First-principles data

tetragonal GeP was studied in PBEsol+D3(BJ), where its D(E) averaged from about 0.2 eV below to about 0.2 eV above E_F equals 0.192 states/eV per atom, its ⟨v_F⟩ equals 15.54 10⁵ m/s and its total-energy difference E − E_P3̄m1 equals -55.47 meV/atom. tetragonal As1 In1 Pt5 (P4/mmm) was studied in r²SCAN + spin-orbit coupling (remark: The undoped crystal's own electrons and holes change the coefficient by 10 μV/K or more up to 10²⁰ per cm³ at 300 K, up to 10²¹ at 600 K and up to 10²¹ at 900 K, and the second set's often at heavier doping and lower temperature too. Those values, of which some even have their sign reversed, hang on the overlap, and on giving electrons and holes the same relaxation time. r2SCAN can close a real gap. HSE06 gives these bands no gap), where its intrinsic σ/τ at 300 K equals 170 ×10¹⁸ per Ω m s, its intrinsic σ/τ at 600 K equals 170 ×10¹⁸ per Ω m s and its intrinsic σ/τ at 900 K equals 180 ×10¹⁸ per Ω m s. Rh4Ga3Si (I4/mmm) was studied in r2SCAN meta-GGA, where its mean Bader atomic volume of rhodium equals 16.0 Å³, its mean Bader atomic volume of gallium equals 10.9 Å³ and its mean Bader atomic volume of silicon equals 10.4 Å³. Within r²SCAN+rVV10 with HSE06 band edges, rhombohedral MoS₂(0001) on top of palmierite-type Ba₃V₂O₈(0001) is found to have a valence band step from Ba₃V₂O₈ to MoS₂ of 0.135 eV and a conduction band step from Ba₃V₂O₈ to MoS₂ of -3.80 eV. Within r²SCAN with HSE06 band edges, interstitial H in CaTa2O(P4O13)(P2O7) (C2/m) (remark: further charges may be stable) is found to have a number of singly occupied orbitals in the +1 charge state of 0.00 and a number of singly occupied orbitals in the 0 charge state of 1. Ta4Nb3Au (Pmmm) was studied in r2SCAN meta-GGA, where its G-modulus equals 64.1 GPa, its tensile modulus equals 174 GPa, its Poisson coefficient equals 0.35, its ρ_calc equals 14 g/cm³, its bulk modulus under hydrostatic loading equals 197 GPa and its universal anisotropy equals 0.05. Within DFT (PBEsol), rhombohedral Co1 Hf2 V3 (R3̄m) (under uniaxial strain of -2% in the [112̄0] direction) is found to have a D(E) averaged from about 0.2 eV below to about 0.2 eV above E_F of 0.836 states/eV per atom, a strain energy of 2.913 meV/atom and an applied uniaxial stress (σ > 0 for tension) of -2.937 GPa. orthorhombic Cl1 O4 P1 Sn2 (Ama2) was studied in r²SCAN shifted to the HSE06 gap, where its a-axis refractive index at 589 nm equals 2.04, its RI at 589 nm (along b) equals 2.17 and its refractive index along the c axis at 589 nm equals 2.07. tetragonal Hf1 Mo5 Ta4 (P4/mmm) was studied in r2SCAN meta-GGA, where its stiffness coefficient c11 equals 338 GPa, its stiffness coefficient c12 equals 167 GPa, its stiffness coefficient c13 equals 158 GPa, its stiffness coefficient c33 equals 334 GPa, its stiffness coefficient c44 equals 48.2 GPa and its stiffness coefficient c66 equals 46.6 GPa. Within r2SCAN meta-GGA, monoclinic Ba1 In2 Mg3 (C2/m) is found to have a lightness (L*) of 81, a CIE 1976 a* coordinate of 3, a yellowness (b*) of -4 and a chroma C* of 5. Within r²SCAN with HSE06 band edges, an O monovacancy in orthorhombic B3 F1 Mg5 O9 (Pnma) (defect on 8d at 0.01, 0.14, 0.81, under the growth conditions where it forms most easily) (remark: further charges may be stable) is found to have a defect formation energy at the valence band maximum (q = +2) of -5.13 eV, a defect formation energy at the valence band maximum (q = +1) of -1.08 eV, a defect formation energy at the valence band maximum (q = 0) of 2.42 eV, a defect formation energy at the valence band maximum (q = -1) of 9.30 eV and a defect formation energy at the valence band maximum (q = -2) of 16.58 eV. monoclinic Au3 La3 Pt1 (C2/m) was studied in r2SCAN meta-GGA, where its La-5d N(E_F) per eV per La atom equals 0.87, its La-4f N(E_F) per eV per La atom equals 0.096, its Pt-5d N(E_F) per eV per Pt atom equals 0.11 and its Au-5d N(E_F) per eV per Au atom equals 0.053. ZrTi2Pd4Sb4 (Pm) was studied in HSE06 hybrid DFT, where its max abs(m) in Ti atomic spheres equals 0.85 μB. Within r²SCAN+U+rVV10, orthorhombic (NH₄)₂FeF₅·H₂O (Pbcn) is found to have a Néel temperature T_N of 4.1 K, a magnetic transition temperature (MFA) of 10 K, a paramagnetic Curie–Weiss temperature of -11 K, a bandwidth of the spin-wave dispersion of 1.1 meV, a maximum magnon velocity of 0.63 km/s and a magnon velocity (minimum) of 0.24 km/s. In the lab, it shows a Curie-Weiss temperature of -8.5 K (magnetic susceptibility). Within r²SCAN+rVV10, Rb3Tl2US6 (C2/m) is found to have a nearest-neighbour U–S distance of 2.59 Å, a nearest-neighbour Tl–S distance of 2.99 Å and a nearest-neighbour Rb–S distance of 3.23 Å. Within r²SCAN+rVV10, the TiO₂(110) (brookite structure)–TiN(001) interface (remark: this method failed a lab check: a work of adhesion's change between two substrates) is found to have a reversible work per unit area to separate the interface into two free surfaces of 1.38 J/m^2, a work of adhesion (lesser of the work of separation and twice the metal surface energy) of 1.38 J/m^2 and a contact angle (CA) of 103 °. Within HISS, Cl incorporated on the Se sublattice in stannite Cu₂CdGeSe₄ (I4̄2m) (sublattice concentration 1/16) (remark: doubtful) is found to have a computed largest energy gap near the Fermi level of 0.793 eV. Experimentally, undoped Cu2CdGeSe4 (I-42m) has a band gap of 1.14 eV (powder, external quantum efficiency edge). tetragonal Fe2 N3 Ti3 (I4/mmm) (u: 4.6, double counting: following, bands: r2scan, kelvin: 600) was studied in r²SCAN+DMFT at 600 K with U = 4.6 eV, where its DMFT magnetic-ion character of the band-edge states (lesser of the two edge values, 0 if there is no gap or a broad band defines it) equals 0.00 %. Within rVV10, tetragonal As1 Fe1 Pd1 (P4/nmm) (lattice fixed to that of FePdP) is found to have a magnetic moment per atom of 0.31 Bohr magnetons per atom. Within r²SCAN+rVV10, C6H8CdN10S2 (P21/c) is found to have an electron effective mass of 3.80 m_0. monoclinic Na2 Pt1 Rh2 Se6 (C2/m) was studied in r2SCAN meta-GGA, where its principal component of the electric field gradient at the sodium site equals -0.23 ×10²¹ V/m², its η_Q(Na) equals 0.26, its magnitude of e²qQ/h at the Na site equals 0.583 MHz, its highest Na NQR frequency equals 0.295 MHz, its principal component of the electric field gradient at the rhodium site equals 3.27 ×10²¹ V/m² and its η_Q(Rh) equals 0.32. Within r2SCAN meta-GGA, tetragonal Cu1 Pt2 Sc1 Sr1 (I4̄m2) is found to have an unscreened plasma energy of the conduction electrons of 3.35 eV, an unscreened plasma energy (minimum over polarisation directions) of 3.26 eV, an energy of the lowest-lying plasmon of 9.10 eV, a localised surface plasmon Q factor (−ε_1/ε_2) for 633 nm light of 0.05, an absorptance averaged over the solar spectrum in the opaque limit of 49 % and a luminous transmittance of a 10 nm thick film of 33 %. Within r²SCAN+rVV10, cubic C(100) with a tetragonal Nb₄N₅(001) overlayer (remark: this method failed a lab check: work of separation) is found to have a work per unit area to separate the interface into two free surfaces of 2.19 J/m^2. Within r2SCAN meta-GGA, Ir3GaAl2 (P4/mmm) is found to have a reflectivity (450 nm) of 41 %, a reflectivity (550 nm) of 43 %, a reflectivity (633 nm) of 47 % and a reflectivity (650 nm) of 48 %. monoclinic Ca1 F1 O4 Ru1 (C2/m) was studied in r2SCAN meta-GGA, where its m*_DOS (electrons) equals 3.7 m_0, its conduction band effective density of states N_c at 300 K equals 1.8e+20 cm^-3, its splitting between the lowest CB and the next like-spin CB equals 0.35 eV, its hole eff. mass equals 48 m_0, its hole density-of-states effective mass equals 24 m_0 and its hole effective density of states (Nv) at 300 K equals 2.9e+21 cm^-3. Nb2GaC (R-3m) was studied in r2SCAN meta-GGA, where its cell volume per atom equals 14.6 A^3/atom. Within r2SCAN meta-GGA, rhombohedral In3 Na4 O8 Ru1 (R3̄m) is found to have a hole eff. mass (ab plane) of 3.3 m_0 and a hole eff. mass (c direction) of 29 m_0. cubic Al1 Ni5 Se8 (F4̄3m) was studied in r2SCAN meta-GGA, where its stiffness coefficient c11 equals 113 GPa, its stiffness coefficient c12 equals 66.5 GPa and its stiffness coefficient c44 equals 45.2 GPa. Within r2SCAN meta-GGA, trigonal K2 Np1 O8 P2 (P3̄) is found to have a m*_DOS (electrons) of 23 m_0, a conduction band effective density of states N_c at 300 K of 2.8e+21 cm^-3, a splitting between the lowest CB and the next like-spin CB of 0.07 eV, a hole eff. mass of 43 m_0, a hole density-of-states effective mass of 24 m_0 and a hole effective density of states (Nv) at 300 K of 3e+21 cm^-3. tetragonal Ba1 Ga2 Sn2 (I4/mmm) was studied in r2SCAN meta-GGA, where its real part of the dielectric function at 633 nm equals 7.8 and its absorptive part ε_2 of the complex permittivity for 633 nm light equals 21. tetragonal Ag1 Bi1 Cr2 O8 (I4̄) was studied in r²SCAN shifted to the HSE06 gap, where its long-wavelength index of refraction equals 2.61, its high-frequency dielectric constant equals 6.80, its index of refraction n for 589 nm light equals 2.89, its long-wavelength birefringence equals 0.151, its birefringence (λ = 589 nm) equals 0.237 and its direct absorption onset at α = 1 μm⁻¹ equals 2.55 eV. tetragonal C1 O2 (P4₂/mnm) was studied in r²SCAN+rVV10, where its principal component of the electric field gradient at the carbon site equals -3.56 ×10²¹ V/m², its η_Q(C) equals 0.05, its principal component of the electric field gradient at the oxygen site equals 7.44 ×10²¹ V/m², its η_Q(O) equals 0.06, its magnitude of e²qQ/h at the O site equals 4.61 MHz and its highest O NQR frequency equals 1.38 MHz.